Simulation summary

Within r2SCAN, CsGaGeO4 (space group P6_3) is found to have a calculated band gap of 4.00 eV. Within r2SCAN+rVV10, Na3SbTe3 (space group P2_13) is found to have a me* of 3.00 m_e. BiTa7O19 (space group P6322) was studied in r2SCAN, where its 6s-projected electron count per Bi site in the occupied bands equals 1.9, its centre of gravity of the occupied Bi 6s states with respect to the top of the valence band equals -7.97 eV, its 6p-projected electron count per Bi site in the occupied bands equals 1.1, its centre of gravity of the occupied Bi 6p states with respect to the top of the valence band equals -3.58 eV, its 5d-projected electron count per Ta site in the occupied bands equals 2.3 and its centre of gravity of the occupied Ta 5d states with respect to the top of the valence band equals -3.90 eV. amorphous In45Ga28Ge27 oxide was studied in r2SCAN+rVV10 (remark: a learned potential made the glass; this method failed its lab check; its conductivities tend to be low), where its κAF at 100 K equals 0.419 W m⁻¹ K⁻¹, its κAF at 150 K equals 0.547 W m⁻¹ K⁻¹, its κAF at 200 K equals 0.633 W m⁻¹ K⁻¹, its κAF at 250 K equals 0.693 W m⁻¹ K⁻¹, its κAF at 400 K equals 0.786 W m⁻¹ K⁻¹ and its κAF at 500 K equals 0.815 W m⁻¹ K⁻¹. Within r2SCAN, the calcium scandium tantalum nitride Ca4ScTa3N8 (space group R-3m) is found to have an ε1 at 633 nm of 3.5 and an ε2 at 633 nm of 0.65. Fe2As3Te (space group Pm) was studied in r2SCAN, where its D(EF) equals 0.23 per eV per atom. CaAs2 (space group P21/m) was studied in r2SCAN, where its B/G ratio equals 1.57, its longitudinal elastic wave velocity (vl) equals 4.55 km/s, its transverse sound velocity equals 2.67 km/s, its Debye velocity equals 2.96 km/s, its characteristic Debye temperature Θ equals 310 K and its theoretical minimum κL equals 0.68 W m⁻¹ K⁻¹. Tm(SO4)(OH) (space group P2_1/c) was studied in r2SCAN, where its mean onsite force constant of the thulium atoms equals 238 N/m, its mean onsite force constant of the hydrogen atoms equals 282 N/m, its mean onsite force constant of the sulfur atoms equals 1261 N/m and its mean onsite force constant of the oxygen atoms equals 383 N/m. BaMgPd2Zn intermetallic (space group I-4m2) was studied in PBEsol, where its formation energy equals -0.50 eV per atom. the interface between NiPd and a-HfO2 was studied in r2SCAN with HSE06 band edges (remark: a learned potential made the glass; doubtful), where its φBp equals 3.246 eV. the rubidium cerium zirconium selenide Rb3Ce3ZrSe8 (space group R-3m) was studied in r2SCAN+rVV10, where its E above hull equals 19 meV atom⁻¹, its cohesion energy equals 4.78 eV per atom and its crystallographic density Dx equals 4.60 g/cm^3. Within r2SCAN, NbCoGe (space group Pnma) is found to have a crystallographic density Dx of 8.89 g/cm^3, a cohesion energy of 5.41 eV per atom and a DOS at EF of 0.33 per eV per atom. Within r2SCAN, the (103) surface of barium strontium oxide BaSr2O3 (space group Immm) (top layer BaSr2O3, then BaSr2O3) is found to have an E_surf of 0.52 J/m2. the Pd(111)/NaF(110) interface was studied in r2SCAN+rVV10 (remark: this method failed a lab check: a work of adhesion's change between two substrates), where its work of interfacial separation per unit area equals 0.65 J/m2, its adhesion work (no more than twice the surface energy of the metal) equals 0.65 J/m2 and its Young–Dupré contact angle equals 131 deg. CrAl2 intermetallic (space group Pnma) was studied in r2SCAN, where its stiffness matrix element C44 equals 86.4 GPa, its stiffness matrix element C55 equals 58.4 GPa and its stiffness matrix element C66 equals 102 GPa. AsP7S12 (space group P1) was studied in rVV10, where its bulk elastic modulus equals 21 GPa. Within r2SCAN+rVV10, C12H10CuN12 (space group P-1) is found to have an E above hull of 233 meV atom⁻¹, a cohesion energy of 5.01 eV per atom and a crystallographic density Dx of 1.78 g/cm^3. BaGeSe2 (space group Pmc2_1) (at 300 K) was studied in r2SCAN+rVV10, where its intragrain lattice thermal conductivity along a for a grain size of 100 nm equals 2.0 W m⁻¹ K⁻¹, its b-axis κph within one 100 nm crystallite equals 1.3 W m⁻¹ K⁻¹ and its single-grain lattice thermal conductivity κl (c axis, 100 nm grain) equals 1.2 W m⁻¹ K⁻¹. Measurements on unstrained GeO2 (rutile, P42/mnm) find a band gap of 4.68 eV (10 K, optical absorption). α-PbO2-type GeO2 (+3.6% shear strain between [001] and [010]) was studied in HSE06, where its calculated band gap equals 4.08 eV. Within HSE06, SnH6C2OSF2 (space group P-1) is found to have a calculated band gap of 5.09 eV. the hafnium tantalum germanide HfTaGe (space group I4/mmm) was studied in HSE06, where its electronic density of states near the Fermi level (within about 0.4 eV) equals 0.352 states/eV per atom. Within r2SCAN+D4, a 2D form of UB2O6 (space group C2) (3 layers) is found to have a surface ionization energy of 8.28 eV. IrGe2 (space group C2/m) was studied in r2SCAN, where its ε2^inter(3 eV) equals 20 and its ε2^inter(5 eV) equals 16. Within PBEsol+DMFT, MnAs2Se2 (space group P-3m1) is found to have a highest long-lived on-site d-electron moment in the paramagnetic (PM) phase of 3.150 μ_B and an instantaneous d-shell moment (maximum over sites) of 3.417 μ_B.